Computed values

We ran r2SCAN+rVV10 on Bi2 Ho1 K3 Se6 (C2/m) (remark: 4f levels left out) and found that its E_hull is 0.0 meV per atom, its density is 5.53 g/cm^3 and its formation energy per atom including spin-orbit coupling is -1.258 eV atom⁻¹.

When Mg1 Nb2 O4 (Pnnm) is calculated with r2SCAN meta-GGA, the density is 5.83 g/cm^3, the formation energy with respect to competing phases is -10 meV per atom and the cohesive energy per atom is 6.46 eV atom⁻¹.

When At1 Br2 Li3 (Cc) is calculated with r2SCAN+rVV10, the zz component of the At electric-field-gradient tensor in its principal axis system is -5.60 ×10²¹ V/m² and the quadrupole asymmetry parameter for astatine is 0.23.

We ran r2SCAN0 on Cs2 Hg3 S4 (Ibam) and found that its formation energy from the elements is -0.8 eV atom⁻¹.

When Br1 F2 Na1 (P6_3/mmc) (-1% uniaxial strain along [0001]) is calculated with r2SCAN meta-GGA, the minimum optical phonon frequency ω_min at the Γ point (imaginary modes negative) is -44.61 1/cm, the direction-averaged optical dielectric constant is 2.365, the zero-frequency electronic refractive index (directional average) is 1.538 and the refractive index difference ne − no is 0.266.

We ran r2SCAN meta-GGA on Cu2 Hg1 Tm2 (P4/mbm) and found that its volume is 20 Å3/atom.

We ran HSE06 hybrid DFT on Br5 Sb1 Tl2 (C2) and found that its calculated Eg^dir is 2.06 eV, its calculated band gap with SOC is 1.91 eV and its calculated direct band gap with SOC is 1.99 eV.

We ran r2SCAN meta-GGA on YSc4Ga5 (P4/mmm) and found that its zz component of the Y electric-field-gradient tensor in its principal axis system is -1.76 ×10²¹ V/m² and its quadrupole asymmetry parameter for yttrium is 0.00.

When Ca3YNi8 (R3m) is calculated with r2SCAN meta-GGA, the average vacancy-set energy is 1.00 eV.

We ran r2SCAN meta-GGA on Cr4 Ga1 N2 Zn1 (P-6m2) and found that its Fermi-level DOS projected onto Cr 3d orbitals (per eV per Cr atom) is 0.70, its Fermi-level DOS projected onto Zn 3d orbitals (per eV per Zn atom) is 0.008, its Fermi-level DOS projected onto Ga 4s orbitals (per eV per Ga atom) is 0.013, its Fermi-level DOS projected onto Ga 4p orbitals (per eV per Ga atom) is 0.11 and its Fermi-level DOS projected onto N 2p orbitals (per eV per N atom) is 0.066.

When Ba1 O4 W1 (I4_1/amd) is calculated with r2SCAN meta-GGA, the phonon cutoff frequency is 957 1/cm, the mean vibrational frequency is 335 1/cm, the equivalent Debye temperature for the first phonon frequency moment is 642 K, the largest gap in the vibrational density of states (VDOS) is 438 1/cm, the zero-point energy is 62.2 meV per atom and the specific heat cv at 298 K is 0.302 kJ/(kg K).

When brannerite-type CdV2O6 (C2/m) is calculated with r2SCAN meta-GGA, the mean LO phonon frequency ωLO is 69 meV.

We ran HSE06 + spin-orbit coupling on p-type conduction in Bi1 Se1 Te1 (C2/m) and found that its peak relaxation-time-normalized power factor at 300 K is 15 ×10¹⁰ W/(m K² s), its peak relaxation-time-normalized power factor at 600 K is 37 ×10¹⁰ W/(m K² s) and its peak relaxation-time-normalized power factor at 900 K is 58 ×10¹⁰ W/(m K² s).

When As1 N1 Th1 Zn1 (R-3m) is calculated with r2SCAN meta-GGA, the E_hull is 0.0 meV per atom, the cohesive energy per atom is 5.08 eV atom⁻¹, the density is 8.37 g/cm^3 and the formation energy per atom including spin-orbit coupling is -1.316 eV atom⁻¹.

In the lab, ZrSiTe (P4/nmm) shows a bulk modulus of 40.9 GPa (single crystal, high-pressure single-crystal X-ray diffraction). When ZrSiTe (P4/nmm) is calculated with r2SCAN+rVV10, the bulk elastic modulus is 52 GPa.

When the (11-20) surface of F3 Ir1 (R-3c) (9.9 Å film) is calculated with r2SCAN meta-GGA, the surface ionization potential (IP) is 7.2 eV.

When Li1 Mn3 O8 Zn2 (C2/m) is calculated with r2SCAN+U, the E_hull is 6 meV per atom and the density is 5.09 g/cm^3.

We ran r2SCAN meta-GGA on GdCuO3 (R-3c) and found that its volume is 11 Å3/atom.

When Cl8 Li3 Tl3 V1 (R-3m) is calculated with r2SCAN+U+rVV10 shifted to the HSE06 gap, the calculated absorption onset relative to the band gap is 2.50 eV, the photon energy at which the direct absorption coefficient reaches 10 μm⁻¹ is 4.23 eV, the direct-transition absorption coefficient α(589 nm) is 0.19 per μm and the η_max of an ideal 0.5 μm thick solar cell (direct transitions only) is 5.3 %.

When the point defect Cl_O in O9 P2 Th2 (Cmce) (site 4a at 0 0 0) is calculated with r2SCAN with HSE06 band edges, the zero-phonon line for hole capture in charge state 0 is 5.25 eV, the lattice relaxation energy for hole capture by the 0 charge state is 1.26 eV, the emission maximum assuming radiative hole capture by a center of charge 0 is 3.99 eV and the emission bandwidth at 300 K for hole capture by a center of charge 0 is 0.70 eV.

When As1 Ge1 Ir1 (P2_1/c) is calculated with r2SCAN meta-GGA, the C46 is 0.1 GPa.

We ran r2SCAN meta-GGA on Ag1 Cu2 Rh1 Sc4 (R-3m) (remark: metallic, and in good metals electrons carry most of the heat) and found that its K/μ is 2.82, its longitudinal wave velocity is 5.03 km/s, its transverse wave speed cT is 2.47 km/s, its Debye sound velocity vD is 2.77 km/s, its T_Debye is 317 K and its minimum lattice thermal conductivity is 0.82 W m⁻¹ K⁻¹.

We ran r2SCAN + spin-orbit coupling on P1 Pd1 Ti1 (P-62m) and found that its MCA constant is -0.25 MJ/m³, its MAE is -0.068 meV per magnetic atom and its spin magnetization μ₀M is 0.16 T.

We ran r2SCAN meta-GGA on Nb2 Ni1 Rh1 (I4/mmm) and found that its Fermi-level density of states is 0.79 per eV per atom.

When rhombohedral Bi2Te3 (R-3m) is calculated with HSE06 + spin-orbit coupling, the intrinsic thermopower at 300 K is 30 μV/K.

We ran r2SCAN meta-GGA on Fe3 Ni1 Sb4 (P2/m) and found that its formation energy from the elements is 0.0 eV atom⁻¹.

When the point defect Se_Zn in gahnite (ZnAl2O4) (25% Se) is calculated with evGW0@r2SCAN, the calculated largest gap near EF is 4.584 eV and the calculated occupied-unoccupied gap is 4.584 eV.

We ran r2SCAN meta-GGA on Fe5 Zn3 (Cmmm) and found that its bulk elastic modulus is 144 GPa.

We ran HSE06 + spin-orbit coupling on conduction-band electrons in antiperovskite Sr3PN (Pm-3m) and found that its S (900 K, doping 1e+18 cm⁻³) is -582 μV/K, its S (900 K, doping 1e+19 cm⁻³) is -385 μV/K, its S (900 K, doping 1e+20 cm⁻³) is -200 μV/K and its S (900 K, doping 1e+21 cm⁻³) is -74 μV/K.

When I3 Pb1 Tl1 (Cmcm) is measured, the band gap is 2.25 eV (single crystal). We ran G0W0 and the Wannier-Mott model, for the lowest exciton, which may be dark or indirect on I3 Pb1 Tl1 (Cmcm) (on the r2SCAN+rVV10 structure) (remark: with the binding by the Wannier–Mott model) and found that its calculated optical bandgap is 3.27 eV.

When Ga4 Ni5 V1 (P4/mmm) is calculated with r2SCAN meta-GGA, the plasma frequency ωp is 4.95 eV, the Fermi-surface rms average of vF is 4.71 ×10⁵ m/s, the bulk resistivity × electron mean free path is 10.1 ×10⁻¹⁶ Ω m², the lowest Drude plasma frequency is 4.40 eV, the highest plasma frequency ωp in any direction is 5.21 eV and the product of resistivity and electron mean free path along the most favourable axis is 8.91 ×10⁻¹⁶ Ω m².

We ran r2SCAN with HSE06's shift on melt-quenched amorphous As16Ge32Se12Te40 (remark: a learned potential made the glass) and found that its n at 1550 nm is 3.966.